Computed values

Calculations on PtCaO2 (space group R-3m) with GGA-PBEsol yield a cell volume per atom of 14.6 Å³ per atom.
With GGA-PBEsol, we obtain for ZrPt3 (space group P6_3/mmc) (remark: doubtful) a density of states within about 0.2 eV of the Fermi energy of 0.208 states/eV per atom.
Calculations on bismuthinite (bismuth sulfide) (space group Pnma) with GGA-PBEsol yield a total magnetic moment per atom of 0.00 Bohr magnetons per atom.
With GW (G0W0 from r²SCAN), we obtain for CaSnS2 (space group P4/nmm) (start: r²SCAN) a calculated band gap of 0.84 eV.
Calculations on HfZrC2 (space group P4/mmm) with MACE-MPA-0 (machine-learned potential) yield a lowest q = 0 optical phonon frequency ν_opt (minus sign if imaginary) of 176.0 cm⁻¹.
Calculations on double perovskite Ca2ScSbO6 with r²SCAN, of the electrons alone, at long wavelengths yield a n of 1.972 and a birefringence magnitude of 0.014.
Calculations on RbCN (space group R3m) with r²SCAN yield a cell volume per atom of 21.8 Å³ per atom.
Calculations on ThCr2Si2-type YIr2Si2 with r²SCAN yield a volumetric mass density of 10.73 g/cm³, an energy above the convex hull of competing phases of -95 meV per atom, a cohesive energy of 6.72 eV per atom and an electronic density of states at the Fermi level N(E_F) of 0.35 per eV per atom.
Calculations on MgNiB (space group Pnma) with r²SCAN, for the best-conducting or the mean polarisation (remark: above a zero of ε1 at 8.66 eV that is too damped to count) yield a first plasmon energy E_p (best-conducting or mean polarisation) of 18.09 eV.
Calculations on ThAlH (space group Cmcm) (wavelength: 633, thickness: 10) with r²SCAN+rVV10 yield a chroma of 4, a solar absorption efficiency of a flat surface of 40 %, a light transmittance τ_v of a layer of thickness 10 nm under daylight illumination of 19 %, a width of the photon-energy interval showing hyperbolic behaviour of 0.00 eV and a reflectance difference between polarizations at 633 nm of 5 points.
With GGA-PBEsol, we obtain for MgPdCd (space group P4/nmm) a volumetric mass density of 7.09 g/cm³ and an electronic density of states at the Fermi level N(E_F) of 0.43 per eV per atom.
Calculations on tausonite (strontium titanate) with GGA-PBEsol yield an orientationally averaged electronic relative permittivity ε_r,∞ of 6.357, a directionally averaged long-wavelength refractive index of 2.521 and a n_e − n_o of 0.000. In experiments on SrTiO3 (Pm-3m), the electronic permittivity is 5.1 (cubic perovskite, single crystal, ellipsometry) and the refractive index is 2.49. In experiments on SrTiO3 (phase not stated), the size of the birefringence is 0.0024 (single crystal, fully 18O-substituted, approximate low-temperature maximum, under 1.40 kV/cm along [110], rotating analyzer).